monoclinic Fr2PaPo3 (C2/m) by r²SCAN+rVV10 => formation energy -0.95 eV per atom
tetragonal Fe2IrZn (P4/mmm) by AM05 (remark: doubtful: it includes the strain energy of another functional's geometry) => formation energy -0.01 eV per atom
Be2B3N7 (P-62m) by r²SCAN+rVV10 => formation energy -0.86 eV per atom
triclinic Ni2Ru2Ir5 (P-1) by r2SCAN meta-GGA => formation energy 0.02 eV per atom
triclinic C4H6CdClN2O4P (P-1) by r²SCAN+rVV10 => formation energy -0.77 eV per atom
triclinic NaErP2S6 (P-1) by r2SCAN meta-GGA => formation energy -1.08 eV per atom
trigonal B6PBi3Sb2 (P3m1) by SevenNet-0 (machine-learned potential) => formation energy 0.53 eV per atom
tetragonal AgCu2PS4 (I-42m) by DFT (PBEsol) => formation energy -0.29 eV per atom
monoclinic Cr5Mn (C2/m) by r2SCAN meta-GGA (remark: doubtful: it includes the strain energy of another functional's geometry) => formation energy 0.32 eV per atom
tetragonal Ce2O2Te (I4/mmm) by r2SCAN meta-GGA => formation energy -3.21 eV per atom
Ru2Ni2Cu2AlGa (P4mm) by r2SCAN meta-GGA => formation energy -0.14 eV per atom
orthorhombic PdSbS (Pca21) by r2SCAN meta-GGA => formation energy -0.42 eV per atom
LiMgAu8Zn2Ga4 (I4/mmm) by r2SCAN meta-GGA => formation energy -0.26 eV per atom
monoclinic Nb2Cu2B (P21/m) by r2SCAN meta-GGA => formation energy -0.28 eV per atom
tetragonal HfZr2MoN4 (I4/mmm) by RPA@r²SCAN => formation energy -1.42 eV per atom
trigonal Ba2H3I (P-3m1) by mBEEF => formation energy -1.06 eV per atom
monoclinic Rb2LaCeO4 (P2/m) by r²SCAN+U => formation energy -2.92 eV per atom
orthorhombic CaCuCd2 (Cmcm) by r2SCAN meta-GGA => formation energy -0.26 eV per atom
trigonal Au2Cd3 (P-3m1) by HSE06 hybrid DFT => formation energy -0.21 eV per atom
TiPt5P (P4/mmm) by TPSS (remark: doubtful: it includes the strain energy of another functional's geometry) => formation energy -0.64 eV per atom
tetragonal Ti2FePdSb2 (I-42d) by DFT (PBEsol) => formation energy -0.64 eV per atom
rhombohedral SnGeBi2Te5 (R3m) by r²SCAN+SOC (remark: doubtful: it includes the strain energy of another functional's geometry) => formation energy -0.15 eV per atom
tetragonal Ti3In (I4/mmm) by RPA@r²SCAN => formation energy -0.17 eV per atom
trigonal Lu2HfN3 (P-3m1) by WC (remark: doubtful: it includes the strain energy of another functional's geometry) => formation energy -2.22 eV per atom
V4NbC4 (I4/m) by r2SCAN meta-GGA => formation energy -0.64 eV per atom
trigonal NbMo3C2N2 (P-3m1) by HSE06 hybrid DFT (remark: doubtful: it includes the strain energy of another functional's geometry) => formation energy -0.36 eV per atom
tetragonal BaGa2HfO6 (P4/mmm) by r2SCAN meta-GGA => formation energy -2.47 eV per atom
orthorhombic Cu3SbS4 (Amm2), Imm2 ordered phase by DFT (PBEsol) (remark: doubtful: a label or description may not fit the structure that was computed) => formation energy -0.23 eV per atom [measured: Cu3SbS4 (I-42m): formation enthalpy -248 kJ/mol, or -0.321 eV/atom (powder, 298 K, EMF)]
Al2SSe2 (Cm) by PET-OMAD-S (machine-learned potential) => formation energy -0.87 eV per atom
ZnxCd1−xS (x = 0.891) (F-43m), statistically disordered mixed crystal by r2SCAN meta-GGA => formation energy -0.96 eV per atom
orthorhombic La2RhIrGe4 (Amm2) by r2SCAN meta-GGA => formation energy -0.91 eV per atom
Pt4Ga3Al (R3) by r2SCAN meta-GGA => formation energy -0.78 eV per atom